First-principles data

* Cs2HfF6 (Fm-3m): r²SCAN atomic volume 21.5 Å3/atom; vs measured: Cs2HfF6 (P-3m1): volume 19.65 Å³/atom (diffraction)
* Mg4Au3Ga (P4/mmm), neutral Au-on-Ga antisite, 32-atom cell: r²SCAN N(E) within ~0.4 eV of EF 0.258 states/eV per atom
* Ag2SeO3 (P21/c, #14): r²SCAN electric field gradient (EFG) Vzz at selenium nuclei -32.7 ×10²¹ V/m², asymmetry parameter η of the Se EFG tensor 0.03
* zinc-blende InP (F-43m): r2SCAN+SOC ratio of electrical conductivity to relaxation time at 600 K without doping 0.00014 ×10¹⁸ per Ω m s, ratio of electrical conductivity to relaxation time at 900 K without doping 0.0083 ×10¹⁸ per Ω m s
* C4H13NO6P2Zn (P-1, #2): r2SCAN+rVV10 nearest-neighbour bond length d(H–O) 1.00 angstrom, nearest-neighbour bond length d(N–H) 1.03 angstrom, nearest-neighbour bond length d(H–C) 1.09 angstrom, nearest-neighbour bond length d(P–O) 1.52 angstrom, nearest-neighbour bond length d(Zn–O) 1.91 angstrom
* Rb3ReH6 (Fm-3m, #225), with the lattice vectors of Cs3ReH6: PBEsol net magnetic moment μ 0.20 μB/atom
* Cs2TaBr2I4 (C2/m, #12), (110) face, 19.3 Å thick: r²SCAN electron work function 3.74 eV
* Ba2ZnO3 (C2/c, #15), F in an interstitial position: r2SCAN, against HSE06's band edges donor ionisation energy (EC − ED) 3.22 eV, depth of the defect's deepest level from the nearer band edge 1.19 eV, acceptor transition level relative to the valence band maximum 1.19 eV
* perovskite KMgH3: r2SCAN+rVV10 formation enthalpy -0.38 eV per atom
* C10H8N2S2 (P21/c, #14): r2SCAN+rVV10 formation energy relative to the convex hull 184 meV per atom, cohesive energy 5.08 eV per atom, density 1.59 g/cm³
* Sr2LaMoO6 (P21/c): HSE06 calculated E_gap 1.56 eV
* CH7N7O4 (Pc, #7): r2SCAN+rVV10 shifted to the HSE06 gap refractive index at 589 nm for light polarized at 18° to a 1.49, index of refraction along b at a wavelength of 589 nm 1.84, refractive index at 589 nm at 13° to the c axis 1.87
* MnAmOTe2 (C2/m, #12): r²SCAN bulk resistivity times mean free path along the axis where the product is largest 42.7 ×10⁻¹⁶ Ω m², degree of spin polarization of the current 48 %
* Fe2Ni8Ge (C2/m, #12): r²SCAN calculated E_gap 0.00 eV
* cotunnite-type CaH2: r²SCAN Ca RMS displacement per axis at 0 K 0.051 angstrom, H RMS displacement per axis at 0 K 0.144 angstrom
* CuAlTiS4 (Imma, #74): r²SCAN (remark: may be too low, without LO-TO splitting) high-frequency edge of the phonon DOS 434 cm-1